As measured, In0.5Ga0.5As (alloy, F-43m) has a thermal conductivity of 0.05 W/(cm K) (polycrystal, lattice part, minimum of the alloy series). We ran PBEsol on InGaAs<sub>2</sub> (P3m1) and found that its lowest zone-centre optic mode frequency (negative when imaginary) is 30.12 cm⁻¹, its direction-averaged lattice contribution to the thermal conductivity at room temperature is 13.03 W/m·K, its lattice thermal conductivity perpendicular to the c axis at room temperature is 14.40 W/m·K and its average κ<sub>L</sub> at room temperature (isotopically pure) is 13.10 W/m·K.
When FeNi<sub>7</sub>Pd<sub>2</sub> (P2/m) is calculated with r²SCAN, the magnetisation μ<sub>0M</sub> is 0.87 T and the spin polarization ratio at the Fermi level is -70 %.
When half-Heusler niobium iron antimonide is calculated with HSE06+D3, the ΔH<sub>f</sub> is -0.12 eV/atom.
When Cu<sub>2</sub>Te<sub>2</sub>Se<sub>5</sub> (C2/m) is calculated with r2SCAN + SOC (remark: The undoped crystal's own electrons and holes change the coefficient by 10 μV/K or more up to 10²¹ per cm³ at 300 K, up to 10²¹ at 600 K and up to 10²¹ at 900 K, and the second set's often at heavier doping and lower temperature too. Those values hang on the overlap, and on giving electrons and holes the same relaxation time. r2SCAN can close a real gap), the σ/τ (undoped, 300 K) is 19 ×10¹⁸ per Ω m s, the σ/τ (undoped, 600 K) is 26 ×10¹⁸ per Ω m s and the σ/τ (undoped, 900 K) is 32 ×10¹⁸ per Ω m s.
We ran r2SCAN+U on La<sub>3</sub>Al<sub>2</sub>MoO<sub>9</sub> (P-3m1) and found that its θ<sub>CW</sub> is -82 K.
When a (311)-oriented surface of gray tin (tin) (7.9 Å layer with hydrogen surface passivation) is calculated with SCAN+rVV10, the surface ionization potential (IP) is 4.96 eV.
We ran r2SCAN+rVV10 on Pb<sub>4</sub>SnSe<sub>5</sub> (R-3m) and found that its energy offset between the first and second valence bands is 0.69 eV.
We ran PET-OMAD-S (machine-learned potential) on HfTiZnGa (I-4m2) and found that its average volume per atom is 16.3 Å^3/atom.
We ran r²SCAN on NiCu<sub>3</sub> (Imm2) and found that its optical reflectivity R at 450 nm is 60 %, its optical reflectivity R at 550 nm is 64 %, its optical reflectivity R at 633 nm is 66 % and its optical reflectivity R at 650 nm is 67 %.
When holes in Ba<sub>2</sub>Sb<sub>2</sub>O<sub>2</sub>Se<sub>3</sub> (C2/m) is calculated with HSE06 + SOC, the maximum power factor per unit relaxation time (PF/τ) for Seebeck magnitudes ≥ 100 μV/K at room temperature is 9.9 ×10¹⁰ W/(m K² s).
We ran LAK on BaNa<sub>6</sub>As (R-3m) and found that its DOS within ~0.2 eV of E<sub>F</sub> is 0.430 states/eV per atom.
When a film of R-3m PdCoO<sub>2</sub>(01-12) on Pnnm PtGe<sub>2</sub>(110) is calculated with r2SCAN+rVV10, the interface separation energy is 1.41 J/m^2, the shortest interfacial contact distance is 1.94 Å and the contact potential is 0.73 eV.
We ran r²SCAN on AgAu3Zn (P-1) and found that its imaginary part of the dielectric constant due to interband transitions at 3 eV is 6.1 and its imaginary part of the dielectric constant due to interband transitions at 5 eV is 4.5.
When Pt3AuB (C2/m) is calculated with r²SCAN, the average Pt Bader charge is -0.19 e, the average Au Bader charge is 0.04 e and the average B Bader charge is 0.53 e.
We ran r2SCAN+rVV10 on SrPtSb<sub>2</sub> (Cmcm) and found that its NN Pt–Sb separation is 2.63 Å and its NN Sr–Sb separation is 3.43 Å.
When MgCoCr<sub>4</sub>O<sub>8</sub> (F-43m) (calculated at 300 K) is calculated with r2SCAN+U, the frequency ω at which the normalized cumulative κ<sub>L</sub> reaches 50% is 85 cm⁻¹ and the frequency ω at which the normalized cumulative κ<sub>L</sub> reaches 90% is 166 cm⁻¹.
When CaNi31 (I4/mmm) is calculated with r²SCAN, the net spin moment is 0.68 μB per atom.
We ran PBEsol on K<sub>3</sub>Ag<sub>3</sub>AsP (R3m) and found that its conduction-band effective mass is 0.26 m_0.
We ran r²SCAN on NdOs<sub>4</sub>B<sub>4</sub> (P4<sub>2</sub>/n) and found that its imaginary part of the dielectric constant due to interband transitions at 0.5 eV is 15, its imaginary part of the dielectric constant due to interband transitions at 0.75 eV is 16, its imaginary part of the dielectric constant due to interband transitions at 1 eV is 17, its imaginary part of the dielectric constant due to interband transitions at 1.25 eV is 22, its imaginary part of the dielectric constant due to interband transitions at 1.5 eV is 20 and its imaginary part of the dielectric constant due to interband transitions at 2 eV is 19.
We ran r²SCAN on K<sub>3</sub>InF<sub>4</sub> (Pmn2<sub>1</sub>) and found that its distance to the convex hull is 71 meV atom⁻¹, its cohesive energy (E<sub>coh</sub>) is 3.70 eV/atom and its calculated density is 3.28 g/cm^3.
When Ca<sub>2</sub>YAgAu<sub>2</sub>In<sub>3</sub> (Amm2) is calculated with r²SCAN, the CIE L* is 81, the CIELAB red-green coordinate a* is 3, the b* value is 9 and the C* is 10.
When Lu<sub>3</sub>Au<sub>3</sub>Bi<sub>2</sub>Sb<sub>2</sub> (I2<sub>1</sub>3) is calculated with r2SCAN+rVV10, the net spin moment is 0.00 μB per atom.
When Bi2O2(TeO3) (Aem2) is measured, the band gap is 3.21 eV. We ran G0W0 with spin-orbit coupling on Bi<sub>2</sub>O<sub>2</sub>(TeO<sub>3</sub>) (Aem2) and found that its theoretical band gap is 3.74 eV.
We ran r²SCAN on α-copper niobate and found that its m<sub>e</sub>* along b is 6.3 m_0, its electron effective mass m* along a direction tilted 23° from the reciprocal axis a* is 14 m_0 and its m<sub>e</sub>* at 23° from c is 18 m_0.
We ran r²SCAN on V<sub>4</sub>Mn<sub>2</sub>Ga<sub>3</sub>C<sub>3</sub> (C2/c) and found that its net spin moment is 0.44 μB per atom.
We ran r2SCAN+rVV10 on a PtTe<sub>2</sub>/WS<sub>2</sub> van der Waals heterostructure and found that its binding energy per unit area is 15.9 meV/Å², its vdW gap width is 3.60 Å and its dipole-induced potential step at the interface is -0.0335 eV.
We ran HSE06 on ZrCuIn (P6<sub>3</sub>/mmc) and found that its theoretical band gap is 0.00 eV.
We ran r2SCAN+rVV10 on SrCa<sub>2</sub>InO (P4/mmm) and found that its net spin moment is 0.00 μB per atom.
We ran r²SCAN on Ba<sub>3</sub>Y<sub>2</sub>MoO<sub>9</sub> (C2/c) and found that its static dielectric constant κ is 41.3.
We ran r2SCAN+U on CuNiAuO<sub>4</sub> (Imma) and found that its net spin moment is 0.28 μB per atom.
When Rb<sub>2</sub>Ta<sub>15</sub>O<sub>32</sub> (R-3) is calculated with a learned potential, on slabs that it relaxed and DFT didn't, the mean surface energy γ of the equilibrium morphology (slabs relaxed by ML force field, not by DFT) is 1.43 J/m^2, the area fraction of the dominant facet family in the Wulff shape (MLIP-relaxed slabs, no DFT relaxation) is 24 %, the equilibrium morphology flatness from MLFF-optimised slabs without DFT re-optimisation is 1.21, the equilibrium crystal shape (ECS) elongation from MLFF-relaxed slabs without DFT relaxation is 1 and the Wulff shape sphericity (MLIP-relaxed slabs, no DFT relaxation) is 0.95.
We ran r2SCAN+rVV10 on Hg<sub>2</sub>Ge<sub>2</sub>As<sub>3</sub>P (C2) (calculated at 600 K) (remark: metallic, and in good metals electrons carry most of the heat; the lattice part leaves out scattering by electrons, so may be too high) and found that its lattice thermal conductivity is 0.56 W/m·K, its monoisotopic lattice thermal conductivity is 0.56 W/m·K, its κ<sub>lat</sub> (grain size 100 nm) is 0.47 W/m·K, its phonon thermal diffusivity D<sub>ph</sub> is 0.33 mm²/s, its C<sub>V</sub> is 1.68 MJ/(m³ K) and its anharmonic phonon linewidth as a percentage of phonon frequency (weighted by heat capacity) is 5.9.